1. BaPbF4 (P4/mmm): DFT-HSE06 computed band gap 5.31 eV
2. Na$_{3}$LuF$_{7}$ (Cm, #8): DFT-HSE06 computed band gap 0.00 eV
3. SnCdSeTe (Pmmm, #47), under 2 GPa pressure: DFT-PBEsol computed band gap 0.00 eV
4. Ca$_{2}$UN$_{3}$ (Immm, #71): DFT-r2SCAN computed band gap 0.96 eV
5. LiCd$_{4}$As$_{3}$ (R-3m, #166): DFT-HSE06 computed band gap 0.16 eV
6. V$_{2}$MoSe$_{4}$S$_{2}$ (P3m1, #156): r2SCAN+rVV10 computed band gap 0.27 eV
7. CsRb2OCl (Amm2): r2SCAN+rVV10 computed band gap 0.91 eV
8. ordered CuGaTe$_{1.5}$Se$_{0.5}$ (C2, #5): HSE06+D3 computed band gap 1.51 eV
9. Ba$_{4}$PbZr$_{3}$O$_{12}$ (Im-3m, #229): DFT-HSE06 computed band gap 3.83 eV
10. Rb2CoS2 (Ibam): DFT-HSE06 computed band gap 3.74 eV
11. Cd$_{4}$MnIn$_{2}$Te$_{8}$ (I-4m2, #119): DFT-HSE06 computed band gap 1.59 eV
12. Sc$_{2}$Sn$_{3}$Br$_{12}$ (P2$_{1}$/m, #11): DFT-r2SCAN computed band gap 2.62 eV
13. ZrPt$_{5}$As (P4/mmm, #123): DFT-r2SCAN computed band gap 0.00 eV
14. TaGeW$_{2}$Si$_{2}$ (Amm2, #38), under 15 GPa pressure: DFT-PBEsol computed band gap 0.00 eV
15. (11-20)-oriented Au$_{2}$CuSn$_{3}$ surface (P6$_{3}$22, #182), thickness t = 3.7 Å: HISS computed band gap 0.00 eV
16. BiScS$_{3}$ (Pnma, #62): an optimally tuned hybrid with spin-orbit coupling computed band gap 2.08 eV
17. rhombohedral Bi$_{2}$Te$_{3}$ (R-3m, #166), under 1.5 GPa pressure: M06-2X computed band gap 3.13 eV [expt.: Bi2Te3 (rhombohedral tetradymite, R-3m) at ambient pressure: band gap 0.13 eV (earlier experiments)]
18. BiMnWO6 (Cc): r2SCAN+U computed band gap 1.49 eV
19. HfTaPt$_{10}$ (C2/m, #12): DFT-r2SCAN computed band gap 0.00 eV
20. BaSnIr$_{2}$O$_{6}$ (Cmcm, #63): DFT-HSE06 computed band gap 3.03 eV
21. BaTaO$_{3}$ (Pm-3m, #221): DFT (LDA) computed band gap 0.00 eV
22. ZrSeTe (C2/m, #12), -1.6% axial strain in the [010] direction: SOGGA computed band gap 0.00 eV
23. BaWO3 (Pm-3m), on the lattice of SrWO3: DFT-r2SCAN computed band gap 0.00 eV
24. PtTi$_{2}$S$_{3}$Se$_{3}$ (P3m1, #156): rVV10 computed band gap 0.00 eV
25. Hf3ZrZn4 (P4/mmm): DFT-r2SCAN computed band gap 0.00 eV
26. KMn$_{2}$Cl$_{6}$ (C2/m, #12): DFT-HSE06 computed band gap 0.60 eV
27. NaRhSe$_{2}$ (R-3m, #166): mBJ computed band gap 1.39 eV
28. Al4TiO8 (C2/m), start: r²SCAN: GW (G0W0@r2SCAN) computed band gap 5.19 eV
29. Y6RhBr10 (P-1): DFT-HSE06 computed band gap 0.49 eV
30. Mn$_{2}$NbAl (P4/mmm, #123): DFT-r2SCAN computed band gap 0.00 eV
31. V$_{3}$P (I-4, #82): DFT-HSE06 computed band gap 0.00 eV
32. Fe$_{3}$RhSi$_{4}$ (R3, #146): MN15-L computed band gap 0.00 eV